hybrid DFT (HSE06) gives strontium hafnate in R-3, no. 148 a calculated least direct gap of 6.25 eV, a calculated band gap with spin-orbit coupling of 6.17 eV and a calculated least direct gap with spin-orbit coupling of 6.24 eV. Measurements on SrHfO3 (Pnma) find a band gap of 6.1 eV (film, spectroscopic ellipsometry). Measurements on SrHfO3 (cubic perovskite, Pm-3m) find a band gap of 6.1 eV.

hybrid DFT (HSE06) gives Li9Ca2MgOF13 in I4/mmm a calculated least direct gap of 5.87 eV.

hybrid DFT (HSE06) predicts that Sm6WO12 in R-3 (remark: 4f levels left out) has a calculated least direct gap of 4.46 eV, a calculated band gap with spin-orbit coupling of 4.28 eV and a calculated least direct gap with spin-orbit coupling of 4.33 eV.

hybrid DFT (HSE06) predicts that LaLu(BO3)2 in Pmc2_1, no. 26 has a calculated least direct gap of 6.21 eV.

hybrid DFT (HSE06) gives ZnTcO3 in Pca2_1, no. 29 a calculated least direct gap of 2.77 eV.

hybrid DFT (HSE06) gives CsC2N2I3 in Pmmn a calculated least direct gap of 4.53 eV, a calculated band gap with spin-orbit coupling of 4.10 eV and a calculated least direct gap with spin-orbit coupling of 4.31 eV.

r²SCAN+U+rVV10 gives CsCeCo2Cl8 in R-3 a calculated least direct gap of 1.21 eV.

r²SCAN+rVV10 predicts that C10H8N2O4 in P2_1, no. 4 has a calculated least direct gap of 2.80 eV.

hybrid DFT (HSE06) predicts that Li3Sr2NbN4 in Pnnm, no. 58 has a calculated least direct gap of 3.14 eV and a calculated band gap with spin-orbit coupling of 3.14 eV.

HSE06+D3 gives TeSe2 in R-3m, no. 166 a calculated least direct gap of 0.75 eV, a calculated band gap with spin-orbit coupling of 0.23 eV, a density of 5.56 g/cm³ and an energy above competing phases of 100 meV/atom.

r²SCAN+rVV10 gives C12H10N2O7S2Zn2 in P-1, no. 2 a calculated least direct gap of 2.37 eV.

r²SCAN+U+rVV10 predicts that K3CaMn2Cl9 in P-3m1, no. 164 has a calculated least direct gap of 4.86 eV.

hybrid DFT (HSE06) gives MoO3-II in P21/m a calculated least direct gap of 4.23 eV and a calculated band gap with spin-orbit coupling of 3.29 eV. As measured, MoO3 (orthorhombic alpha-MoO3, Pnma) has a smallest direct gap of 3.2 eV (nanostructure, diffuse reflectance spectroscopy). As measured, MoO3 (orthorhombic layered, Pnma) has a band gap of 3.0 eV.

hybrid DFT (HSE06) gives Ba9Nb2O(CN2)N8 in P-1 a calculated least direct gap of 2.79 eV and a calculated band gap with spin-orbit coupling of 2.74 eV.

hybrid DFT (HSE06) gives MgZn2SeO6 in C2/c a calculated least direct gap of 3.54 eV and a calculated band gap with spin-orbit coupling of 3.51 eV.

r²SCAN0 predicts that phenacite-type zinc germanate (on the r2SCAN structure) has a calculated least direct gap of 5.14 eV. As measured, it has a band gap of 4.68 eV.

DFT (r2SCAN) predicts that Ba2BeAl2Si3O12 in R3, no. 146 has a calculated least direct gap of 5.08 eV.

OFR2 predicts that NaCl-type sodium iodide has a calculated least direct gap of 4.12 eV. Measurements on NaI (Fm-3m) find a band gap of 5.9 eV (at an uncertain temperature).

hybrid DFT (HSE06) gives LaYSe3 in Pnma a calculated least direct gap of 1.22 eV and a calculated band gap with spin-orbit coupling of 1.12 eV.

hybrid DFT (HSE06) predicts that Sr2YAg5S6 in C2/m, no. 12 has a calculated least direct gap of 2.30 eV and a calculated band gap with spin-orbit coupling of 2.28 eV.

hybrid DFT (HSE06) predicts that Cs2HfI2Br4 in I4/mmm, no. 139 has a calculated least direct gap of 3.61 eV, a calculated band gap with spin-orbit coupling of 3.32 eV and a calculated least direct gap with spin-orbit coupling of 3.32 eV.

hybrid DFT (HSE06) gives K2Sr3I8 in C2/m, no. 12 a calculated least direct gap of 5.12 eV, a calculated band gap with spin-orbit coupling of 4.79 eV and a calculated least direct gap with spin-orbit coupling of 4.82 eV.

HSE06+D3 predicts that (OF2)(SF6) in P1, no. 1 has a calculated least direct gap of 6.56 eV, a density of 2.19 g/cm³ and an energy above competing phases of 25 meV/atom.

hybrid DFT (HSE06) gives Cu2InGaTe4 in I-4, no. 82 a calculated least direct gap of 1.22 eV. In experiments on Cu2InGaTe4 (alloy, I-42d), the band gap is 1.27 eV (film, optical absorption).

hybrid DFT (HSE06) predicts that Pu2Br3F in C2/m, no. 12 has a calculated least direct gap of 0.29 eV.

hybrid DFT (HSE06) gives ordered In0.375Al0.625As in Pm, no. 6 a calculated least direct gap of 1.79 eV, a density of 4.51 g/cm³ and an energy above competing phases of 14 meV/atom.

hybrid DFT (HSE06) predicts that Ba2YbCmO6 in Fm-3m, no. 225 has a calculated least direct gap of 0.75 eV.

r²SCAN+U gives Sr2NiO3 in Immm, no. 71 a calculated least direct gap of 1.40 eV.

hybrid DFT (HSE06) predicts that Na4CaSi2Se6 in C2, no. 5 has a calculated least direct gap of 3.72 eV and a calculated band gap with spin-orbit coupling of 3.67 eV.

hybrid DFT (HSE06) predicts that Cs2Zn2ZrSe4S in C2/m, no. 12 has a calculated least direct gap of 1.42 eV and a calculated band gap with spin-orbit coupling of 1.41 eV.

hybrid DFT (HSE06) predicts that Na5Tb4Si4O16F in I-4, no. 82 (remark: 4f levels left out) has a calculated least direct gap of 6.67 eV.

hybrid DFT (HSE06) predicts that K10Co4O9 in P1, no. 1 has a calculated least direct gap of 2.96 eV.